Calculated properties

With PBE+U, we obtain for ZnCr2O4 [Fd-3m] a mean atomic volume of 11 Å3/atom. In the lab, ZnCr2O4 (Fd-3m) shows a volume of 10.32 Å³/atom (298 K, diffraction).